Formula, Symmetry, System, Theory, Remark, Result, expt.
Fm-3m CaF2(111) on P42/mmc PtS(101), -, -, r2SCAN+rVV10 with HSE06 band edges, -, valence offset (film less substrate) -4.23 eV; conduction offset (film less substrate) 3.70 eV, -
intermetallic Y₄CoGa₃, "Pmm2, no. 25", -, r²SCAN, -, net magnetic moment 0.13 μB per atom, -
CaZrN₂ (calcium zirconium nitride), "I4₁/amd, no. 141", -, r²SCAN, -, volume 13.1 Å³ per atom, -
C₆H₁₈N₁₆O₆, "P1̄, no. 2", -, r2SCAN+rVV10, -, "electrons per atom (filled shells, N 2p) 3.5; band centre from the valence band top (filled shells, N 2p) -4.78 eV", -
Na₂ZrI₆ (sodium zirconium iodide), "R3̄, no. 148", -, r2SCAN+rVV10, -, energy above hull 0.0 meV/atom; cohesive energy 3.13 eV/atom; density 4.41 g/cm³; formation energy with spin-orbit coupling -1.231 eV/atom, -
intermetallic Sr₃Cu₁₁, "Immm, no. 71", -, r²SCAN, -, formation energy -0.02 eV per atom, -
CrFe5Tl2, I4/mmm, -, r²SCAN, doubtful; without LO-TO splitting, highest zone-center phonon frequency 261 cm⁻¹, -
intermetallic Ir₃ZnAl₂, "P4/mmm, no. 123", -, r²SCAN, -, absorption of a small sphere in water (400 to 700 nm) 16 μm²/μm³; absorption of a small sphere in water (700 to 1350 nm) 9.3 μm²/μm³, -
Na3MgHP2O8, P-1, -, r2SCAN shifted to the HSE06 gap, -, onset of direct absorption at 1 per μm 8.22 eV; calculated onset above band gap 1.28 eV; onset of direct absorption at 10 per μm 8.72 eV; direct absorption at 589 nm 0.00 per μm; efficiency of an ideal solar cell 0.5 μm thick by direct absorption 0.0 %, -
intermetallic Sc₂CoAgSn₂, "P3m1, no. 156", -, r²SCAN, -, "electrons per atom (filled shells, Sn 5s) 1.4; band centre from the Fermi level (filled shells, Sn 5s) -7.84 eV; electrons per atom (filled shells, Sn 5p) 3.4; band centre from the Fermi level (filled shells, Sn 5p) -2.59 eV", -
La₂SiO₄(CN₂), "P1̄, no. 2", -, r²SCAN, -, elastic constant (C24) 24.3 GPa; elastic constant (C25) 14.2 GPa; elastic constant (C26) 15.5 GPa; elastic constant (C34) 20.8 GPa; elastic constant (C35) 12.8 GPa; elastic constant (C36) -9.2 GPa, -
Ba₂Mo₃As₃ (barium molybdenum arsenide), "P6̄m2, no. 187", -, r²SCAN, -, mean Bader charge (Ba) 1.25 e; mean Bader charge (Mo) 0.49 e; mean Bader charge (As) -1.32 e, -
Hf₂CoSi₂ (hafnium cobalt silicide), "C2/m, no. 12", under biaxial strain of +1.5% in the (001) plane, BEEF-vdW, -, density of states within about 0.2 eV of the Fermi level 0.663 states/eV per atom, -
ordered MoSe₁.₅Te₀.₅, "P6̄m2, no. 187", "point defect Br(Te), on 1 of 6 sublattice sites", r2SCAN+D3(BJ), -, substitution energy 0.17 eV, -
BaRh2Al9, P6/mmm, -, r²SCAN, -, field gradient Vzz (Ba) -1.47 ×10²¹ V/m²; field gradient's asymmetry (Ba) 0.00; quadrupole coupling size (Ba) 8.39 MHz; highest NQR line (Ba) 4.19 MHz; field gradient Vzz (Rh) -3.88 ×10²¹ V/m²; field gradient's asymmetry (Rh) 0.00, -
orthorhombic perovskite neodymium scandate, -, -, r2SCAN0, -, volume 12.8 Å³ per atom, volume = 12.91 Å³/atom (diffraction)
RbICl2, P63/mmc, -, GGA-PBEsol, without LO-TO splitting, highest zone-center phonon frequency 283 cm⁻¹, -
hexagonal erbium trihydride, -, -, r2SCAN + spin-orbit coupling, "The undoped crystal's own electrons and holes change the coefficient by 10 μV/K or more up to 10¹⁹ per cm³ at 300 K, up to 10²⁰ at 600 K and up to 10²⁰ at 900 K, and the second set's often at heavier doping and lower temperature too. Those values hang on the gap, and on giving electrons and holes the same relaxation time. r2SCAN can close a real gap. In the DFT code and without spin-orbit coupling, HSE06 gives these bands a gap of 0.15 eV", undoped Seebeck coefficient with scattering by density of states (300 K) 29 μV/K; undoped Seebeck coefficient with scattering by density of states (600 K) 31 μV/K; undoped Seebeck coefficient with scattering by density of states (900 K) 30 μV/K, -
calcium magnesium tungstate, "P2₁/c, no. 14", -, WC, doubtful: it includes the strain energy of another functional's geometry, formation energy -2.84 eV per atom, -
intermetallic Ba₂AgZn₃Sn₄, "P4̄m2, no. 115", "neutral point defect V(Sn) (site 3 of 3), supercell of 30 atoms", GGA-PBEsol, -, density of states within about 0.4 eV of the Fermi level 0.390 states/eV per atom, -
ordered Zr₁.₅Ti₀.₅In, "Cmmm, no. 65", -, r²SCAN, -, mean Bader basin volume (Zr) 19.9 Å³; mean Bader basin volume (Ti) 16.6 Å³; mean Bader basin volume (In) 26.5 Å³, -
Ca2VO4Cl, Pbcm, "Li on Ca's site, site 4d at 0.36 0.53 0.25", HSE, further charges may be stable, transition level above valence band (0/-1) 0.81 eV; transition level below conduction band (0/-1) 4.12 eV, -
intermetallic La₄RhPd₂, "Cm, no. 8", -, r²SCAN, -, states at the Fermi level 0.74 per eV per atom, -
yttrium indium oxide, "Pnma, no. 62", under biaxial strain of +0.8% in the (010) plane, MS1, -, calculated band gap 3.16 eV, "unstrained YInO3 (P63cm): band gap = 3.8 eV (powder, diffuse reflectance edge)"
Cu2GaAlSe4, I-4, -, r²SCAN, -, electronic permittivity by r2SCAN 8.09, "CuAl0.5Ga0.5Se2 (alloy, I-42d): electronic permittivity = 5.44 (single crystal, along c, from reflectivity at 3000-4000 cm-1, infrared reflectivity)"
KNa₂YSi₆O₁₅, "Imma, no. 74", 600 K, r²SCAN, -, median speed (heat carriers) 2.8 km/s, -
scheelite-type scandium vanadate, -, "(001) slab, film thickness 7.9 Å", HSE, -, calculated smallest direct gap 4.141 eV, "bulk ScVO4 (I41/amd): optical gap = 3.49 eV (77 K, lowest band of the luminescence excitation spectrum)"
LaRh₁₂B₆ (lanthanum rhodium boride), "R3̄m, no. 166", -, r²SCAN, -, interband ε2 (3 eV) 16; interband ε2 (5 eV) 8.8, -
Tm₂MoO₆ (thulium molybdenum oxide), "C2/c, no. 15", -, r²SCAN, -, "electrons per atom (filled shells, Tm 5d) 1.2; band centre from the valence band top (filled shells, Tm 5d) -3.11 eV; electrons per atom (filled shells, Mo 4d) 3.3; band centre from the valence band top (filled shells, Mo 4d) -5.18 eV; electrons per atom (filled shells, O 2p) 4.8; band centre from the valence band top (filled shells, O 2p) -2.84 eV", -
La6Si2PBr3, C2/m, -, r2SCAN+rVV10, -, states at the Fermi level per eV per atom of its element (La 5d) 0.74; states at the Fermi level per eV per atom of its element (La 4f) 0.092; states at the Fermi level per eV per atom of its element (Si 3p) 0.093; states at the Fermi level per eV per atom of its element (P 3p) 0.037; states at the Fermi level per eV per atom of its element (Br 4p) 0.044, -
intermetallic Sc₄Ni₃Au, "R3̄m, no. 166", -, r²SCAN, -, states at Fermi level with spin-orbit coupling 0.63 per eV per atom, -
ordered Ag₂Si₀.₅Ge₀.₅S₃, "P1, no. 1", uniaxial strain ∥ [100]: -1%, PBEsol+D3, -, calculated smallest direct gap 0.959 eV, -